Simulation summary

crystal  symmetry  case  method  remark  result  experiment
Sr₂YbMoO₆  P2₁/c, No. 14  -  PBEsol+U  without LO-TO splitting  top zone-centre optical mode 742 cm⁻¹  -
Sc₂Ge₅  R3̄m, No. 166  -  r2SCAN meta-GGA  -  atomic volume 21 Å3/atom  -
film of tetragonal niobium phosphide (001) on tetragonal zinc fluoride (100)  -  -  r2SCAN+rVV10  -  smallest cross-interface atomic separation 2.10 angstrom  -
MgPd₈Cu₂  C2/m, No. 12  -  r2SCAN meta-GGA  -  interband imaginary permittivity ε″ at 0.5 eV 81; interband imaginary permittivity ε″ at 0.75 eV 63; interband imaginary permittivity ε″ at 1 eV 50; interband imaginary permittivity ε″ at 1.25 eV 40; interband imaginary permittivity ε″ at 1.5 eV 29; interband imaginary permittivity ε″ at 2 eV 19  -
Ca₄NpN₅  I4/m, No. 87  -  r2SCAN shifted to the HSE06 gap  -  ordinary refractive index at 589 nm 2.68; n (E ∥ c, λ = 589 nm) 2.65  -
Ni₃S  Cmcm, No. 63  -  DFT (PBEsol)  -  lowest ω_opt(Γ) (< 0 if imaginary) 97.91 cm⁻¹  -
Tl₃Th₂PuTe₆  C2/m, No. 12  -  r2SCAN+rVV10  -  DOS(E_F) (with SOC) 0.59 per eV per atom  -
BaCa₂LaIr  P4/mmm, No. 123  -  r2SCAN meta-GGA  -  mean Ba Bader volume 42.9 Å3; mean Ca Bader volume 20.4 Å3; mean La Bader volume 44.5 Å3; mean Ir Bader volume 58.1 Å3  -
CsSrCO₃F  P6̄m2, No. 187  -  r2SCAN meta-GGA  -  lowest ω_opt(Γ) (< 0 if imaginary) 90.28 cm⁻¹; mean clamped-ion dielectric constant 2.445; n_avg (long-wavelength limit, mean over directions) 1.564; birefringence (n_e − n_o) -0.098  -
Sb₂S₃  P2₁/m, No. 11  -  HSE06 hybrid DFT  -  atomic volume 26 Å3/atom  Sb2S3 (Pnma): volume 24.16 Å³/atom (diffraction)
HfSiO4  I41/amd  N on O's site next to Si on Hf's site  r2SCAN meta-GGA  N_O–Si_Hf(+4) may not be converged  transition level (4+/3+) above E_v -0.10 eV  -
MnBO₃  R3̄, No. 148  -  r2SCAN+U  -  heat of formation -2.3 eV atom⁻¹  -
Ti3Nb2Rh  Cmmm  -  r2SCAN meta-GGA  -  G 45.7 GPa; Young modulus 125 GPa; ν 0.37; calculated density 7.32 g cm⁻³; bulk modulus 157 GPa; universal anisotropy factor A_U 0.28  -
Ti2TaSe6  P-31m  -  r2SCAN+rVV10  -  resistivity–mean free path product along the worst axis 161 ×10⁻¹⁶ Ω m²  -
YPdAuSi₂  I4̄m2, No. 119  -  r2SCAN meta-GGA  -  real part of the dielectric function at 633 nm -0.81; imaginary permittivity ε″ at 633 nm 15  -
Ag₂Ta₄O₁₁  R3̄c, No. 167  interstitial Ta, in equilibrium with the phases into which the crystal would decompose  r2SCAN with HSE06 band edges  further charges may be stable  defect formation energy at mid-gap 5.60 eV  -